According to r²SCAN+SOC, lanthanum rhodium oxide (LaRhO3) (Pnma) (remark: The undoped crystal's own electrons and holes change the coefficient by 10 μV/K or more up to 10¹⁸ per cm³ at 600 K and up to 10¹⁹ at 900 K, and the second set's often at heavier doping and lower temperature too. Those values, of which some even have their sign reversed, hang on the gap, and on giving electrons and holes the same relaxation time. r2SCAN usually makes a gap too narrow. HSE06 gives these bands a gap of 2.12 eV) has an intrinsic σ/τ along the a axis at 600 K of 0.0037 ×10¹⁸ per Ω m s, an intrinsic σ/τ along the a axis at 900 K of 0.11 ×10¹⁸ per Ω m s, an intrinsic b-axis conductivity per unit relaxation time (σ_b/τ) at T = 600 K of 0.0037 ×10¹⁸ per Ω m s, an intrinsic b-axis conductivity per unit relaxation time (σ_b/τ) at T = 900 K of 0.10 ×10¹⁸ per Ω m s, a σ_c/τ (undoped, 600 K) of 0.0040 ×10¹⁸ per Ω m s and a σ_c/τ (undoped, 900 K) of 0.11 ×10¹⁸ per Ω m s.
According to DFT-r2SCAN, Al1 Ga1 Mg1 O4 (P4122) has an ab-plane effective electron mass of 0.36 m₀ and an electron effective mass along [001] of 0.37 m₀.
At the r²SCAN+rVV10 level, C13H17BrClNO2 (P21) shows an electron effective mass at 14° from the c axis of 2.4 m₀, an effective mass of electrons along the crystallographic b axis of 3.8 m₀ and an electron effective mass m* along a direction tilted 14° from the reciprocal axis a* of 7.1 m₀.
According to r²SCAN+U, dicesium tetramolybdate (Cs2Mo4O13) (R3) has a bulk elastic modulus of 35 GPa.
At the DFT-r2SCAN level, Ru3 S5 Se1 (P212121) shows a ρ_calc of 6.51 g/cm3, a decomposition energy ΔE_d (compound minus competing phases) of 19 meV atom⁻¹ and a cohesive energy (E_coh) of 4.66 eV per atom.
At the r²SCAN+rVV10 level, Ba3 Ga1 In1 (Cmcm) shows an energy per unit area required to peel a layer from the bulk of 37.6 meV/Å^2, an E_exfol/atom of 132 meV atom⁻¹, a single-layer electronic density of states at the Fermi energy of 0.70 per eV per atom, a Φ_monolayer of 2.50 eV and a monolayer thickness t (top to bottom atomic plane) of 7.86 Å.
At the DFT-r2SCAN level, LaCoAl4 (Cmcm) shows a ⟨ε_2^inter⟩ (800–2500 nm) of 38.
At the DFT-r2SCAN level, Ge2 Sb2 Ti1 Zr1 (P4mm) shows a mean atomic volume of 20 Å³ per atom.
According to DFT-PBEsol, Ga1 In3 S4 Te2 (P1) has a bulk elastic modulus of 21 GPa.
At the HSE06+SOC level, holes in NaLiS (P4/nmm) shows a peak thermoelectric power factor per relaxation time at 300 K of 26 ×10¹⁰ W/(m K² s), a peak thermoelectric power factor per relaxation time at 600 K of 57 ×10¹⁰ W/(m K² s) and a peak thermoelectric power factor per relaxation time at 900 K of 79 ×10¹⁰ W/(m K² s).
According to DFT-r2SCAN, B1 Hf3 N2 (Immm) has a root mean square displacement (RMSD) of Hf along the crystallographic a axis at 298 K of 0.052 Å, a square root of the b-axis mean-square displacement of Hf at 298 K of 0.051 Å, a root-mean-square displacement of hafnium along the c axis at 298 K of 0.051 Å, a root mean square displacement (RMSD) of B along the crystallographic a axis at 298 K of 0.059 Å, a square root of the b-axis mean-square displacement of B at 298 K of 0.058 Å and a root-mean-square displacement of boron along the c axis at 298 K of 0.058 Å.
According to r²SCAN+rVV10, cubic vacancy-ordered double perovskite rubidium hexaiodostannate(IV) has a mean atomic volume of 42 Å³ per atom. Experimentally, it has a volume of 43.36 Å³/atom (diffraction).